When Co2FePb (space group Fm-3m) is calculated with HSE06, the elastic constant C44 is 66.11 GPa, the max. atomic spin moment ms is 3.367 μ_B, the Hill-averaged Poisson ratio is 0.248, the vL (polycrystal) is 3.907 km s⁻¹, the S-wave velocity of the polycrystalline material is 2.260 km s⁻¹ and the Debye temperature from elastic wave velocities is 306.9 K.

We ran SevenNet-0 (machine-learned potential) on C6GeSi6Sn (space group R3m, no. 160) and found that its elastic constant C44 is 52.81 GPa, its Hill-averaged Poisson ratio is 0.312, its calculated Vickers hardness (empirical relation) is 10.01 GPa, its vL (polycrystal) is 7.702 km s⁻¹, its S-wave velocity of the polycrystalline material is 4.028 km s⁻¹ and its Debye temperature from elastic wave velocities is 577.4 K.

We ran SevenNet-l3i5 (machine-learned potential) on Ni5Ta (space group P-62m, no. 189) and found that its elastic constant C44 is 50.81 GPa, its Hill-averaged Poisson ratio is 0.371, its vL (polycrystal) is 4.941 km s⁻¹, its S-wave velocity of the polycrystalline material is 2.235 km s⁻¹ and its Debye temperature from elastic wave velocities is 329.9 K.

When CuO (space group P42/mmc, no. 131) is calculated with PET-OMAD-S (machine-learned potential), the elastic constant C44 is 6.36 GPa and the Hill-averaged Poisson ratio is 0.445. When CuO (C2/c) is measured, the Poisson's ratio is 0.31 (polycrystal, measured elastic data extrapolated to full density).

When AgInSe2 (space group P42/m, no. 84) is calculated with PBEsol (remark: doubtful: it relaxed to a cell whose proportions differ from the given one's by over 8%), the elastic constant C44 is 0.08 GPa.

When IrCo4Ni (space group P3m1) is calculated with MACE-MPA-0 (machine-learned potential), the elastic constant C44 is 82.62 GPa, the Hill-averaged Poisson ratio is 0.295, the vL (polycrystal) is 5.662 km s⁻¹, the S-wave velocity of the polycrystalline material is 3.055 km s⁻¹ and the Debye temperature from elastic wave velocities is 445.9 K.

We ran PBEsol on ScInCO (space group R-3m) and found that its elastic constant C44 is 48.35 GPa, its Hill-averaged Poisson ratio is 0.292, its vL (polycrystal) is 6.546 km s⁻¹, its S-wave velocity of the polycrystalline material is 3.546 km s⁻¹ and its Debye temperature from elastic wave velocities is 492.3 K.

We ran PET-OMat-S (machine-learned potential) on Al3Fe2 (space group P-3m1, no. 164) (remark: not the ground state) and found that its elastic constant C44 is 51.64 GPa, its Hill-averaged Poisson ratio is 0.272, its vL (polycrystal) is 5.715 km s⁻¹, its S-wave velocity of the polycrystalline material is 3.200 km s⁻¹ and its Debye temperature from elastic wave velocities is 437.0 K.

We ran EAM (force field) on TaTi3 (space group I4/mmm, no. 139) and found that its elastic constant C44 is 63.82 GPa and its Hill-averaged Poisson ratio is 0.412.

We ran PET-MAD-S 1.6 (machine-learned potential) on Li2SnF6 (space group R3) and found that its elastic constant C44 is 20.82 GPa, its Hill-averaged Poisson ratio is 0.239, its vL (polycrystal) is 4.211 km s⁻¹, its S-wave velocity of the polycrystalline material is 2.466 km s⁻¹ and its Debye temperature from elastic wave velocities is 358.2 K.

When NbO4Ru (space group P-421m, no. 113) is calculated with MACE-MPA-0 (machine-learned potential), the elastic constant C44 is 69.94 GPa, the Hill-averaged Poisson ratio is 0.355, the vL (polycrystal) is 7.322 km s⁻¹, the S-wave velocity of the polycrystalline material is 3.468 km s⁻¹ and the Debye temperature from elastic wave velocities is 514.1 K.

We ran MACE-MPA-0+D3(BJ) (machine-learned potential) on Ca3N2OZn (space group P4/mmm, no. 123) and found that its elastic constant C44 is 25.69 GPa, its Hill-averaged Poisson ratio is 0.281, its vL (polycrystal) is 6.288 km s⁻¹, its S-wave velocity of the polycrystalline material is 3.472 km s⁻¹ and its Debye temperature from elastic wave velocities is 466.1 K.